TaGa<sub>2</sub>SbO<sub>8</sub> (Cmmm, orthorhombic), pressurized to 9 GPa; hybrid DFT (HSE06); theoretical band gap 3.62 eV
orthorhombic perovskite samarium scandate; DFT-PBEsol; theoretical band gap 0.00 eV [measured: SmScO3 (Pnma): band gap = 5.55 eV (film, ellipsometry)]